CaHgO2 (R-3m) | HSE06 | computed minimum direct energy gap: 4.25 eV | computed Eg^SOC: 3.74 eV | computed smallest same-k valence-to-conduction gap with SOC: 4.18 eV
Ca6P2NCl3 (C2/m, no. 12) | HSE06 | computed minimum direct energy gap: 2.69 eV | computed Eg^SOC: 2.57 eV
RbAl(NH2)4 (P4/n, no. 85) | r2SCAN+rVV10 | computed minimum direct energy gap: 3.82 eV
C12H10N2 (Pc, no. 7) | HSE06 | computed minimum direct energy gap: 3.28 eV | computed Eg^SOC: 3.16 eV
Li3Pm2ErSe6 (C2/m, no. 12) | HSE06 (remark: 4f levels left out) | computed minimum direct energy gap: 2.79 eV
Ga5P3Se3 (Pmc21, no. 26) | HSE06 | computed minimum direct energy gap: 2.33 eV
KBa3RhO6 (R-3c, no. 167) | HSE06 | computed minimum direct energy gap: 1.33 eV
Tl2HfI2Cl4 (C2/m, no. 12) | HSE06 | computed minimum direct energy gap: 3.88 eV | computed Eg^SOC: 3.54 eV | computed smallest same-k valence-to-conduction gap with SOC: 3.66 eV
SiO2 (I41/amd) | HSE06 | computed minimum direct energy gap: 9.16 eV; vs measured: SiO2 (P42/mnm): optical gap 8.75 eV (single crystal, 290 K, optical absorption threshold)
C14H30CuN8O2S2 (P-1, no. 2) | HSE06 | computed minimum direct energy gap: 3.70 eV
CaV2O6 (C2/m) | r2SCAN | computed minimum direct energy gap: 3.22 eV
LiScP2O7 (P21, no. 4) | HSE06 | computed minimum direct energy gap: 7.18 eV | computed Eg^SOC: 7.05 eV
Ba2PbUO6 (Fm-3m, no. 225) | HSE06 | computed minimum direct energy gap: 2.58 eV | computed Eg^SOC: 2.46 eV | computed smallest same-k valence-to-conduction gap with SOC: 2.48 eV
C10H2N4O8Pb3 (C2/c, no. 15) | HSE06 | computed minimum direct energy gap: 4.33 eV | computed Eg^SOC: 4.09 eV | computed smallest same-k valence-to-conduction gap with SOC: 4.23 eV
Na2Sn2S3 (P-1, no. 2), non-spin-polarized | r2SCAN+rVV10 | computed minimum direct energy gap: 1.67 eV
Tl2CeAcSe4 (P2/m, no. 10) | HSE06 | computed minimum direct energy gap: 2.36 eV